Simulation summary

According to r2SCAN+D4, tetragonal mercury magnesium sulfide HgMg<sub>4</sub>S<sub>5</sub> (space group I-4m2) has a frequency of the lowest Γ-point optical mode (negative values denote imaginary frequencies) of 31.83 cm^-1, a mean clamped-ion dielectric constant of 4.419, an isotropically averaged refractive index n(λ → ∞) of 2.102 and a refractive index difference n<sub>e</sub> − n<sub>o</sub> of -0.049.
According to PBEsol, hexagonal Pd<sub>3</sub>Pt<sub>3</sub>GeSi<sub>2</sub> (space group P-6) has a frequency of the lowest Γ-point optical mode (negative values denote imaginary frequencies) of 56.74 cm^-1, a basal-plane resistivity due to electron-phonon scattering at room temperature of 24.36 μΩ·cm, a c-axis electron-phonon resistivity at room temperature of 20.12 μΩ·cm, an electron-phonon mass enhancement parameter λ of 0.257 and an electron mean free path λ (300 K) of 11.64 nm.
According to HISS, trigonal CuIn<sub>2</sub>SnBi intermetallic (space group P3m1) has a frequency of the lowest Γ-point optical mode (negative values denote imaginary frequencies) of 37.87 cm^-1.
According to r2SCAN, rhombohedral aluminum gallium nitride AlGaN<sub>2</sub> (space group R3m) ((0001)-plane biaxial strain: +1.6%) has a frequency of the lowest Γ-point optical mode (negative values denote imaginary frequencies) of 119.0 cm^-1, a mean clamped-ion dielectric constant of 4.884, an isotropically averaged refractive index n(λ → ∞) of 2.210 and a refractive index difference n<sub>e</sub> − n<sub>o</sub> of -0.033. Measurements on Al0.5Ga0.5N (alloy, P63mc) find an electronic permittivity of 4.4 (film, in the basal plane, infrared ellipsometry).
According to HSE06, rhombohedral barium strontium telluride Ba<sub>4</sub>SrTe<sub>5</sub> (space group R-3m) (+3.6% axial strain along [0001] at fixed cross-section) has a frequency of the lowest Γ-point optical mode (negative values denote imaginary frequencies) of 31.66 cm^-1.
At the PET-MAD-S 1.6 (machine-learned potential) level, hexagonal sodium titanium fluoride Na<sub>2</sub>TiF<sub>6</sub> (space group P-62m) shows a frequency of the lowest Γ-point optical mode (negative values denote imaginary frequencies) of 78.22 cm^-1.
At the vdW-DF2 level, B19 MoIr (space group Pmma) (-1% biaxial strain in the (001) plane) shows a frequency of the lowest Γ-point optical mode (negative values denote imaginary frequencies) of 94.59 cm^-1.
According to PBEsol, rhombohedral cobalt zirconium fluoride CoZrF<sub>6</sub> (space group R-3) has a frequency of the lowest Γ-point optical mode (negative values denote imaginary frequencies) of 20.83 cm^-1.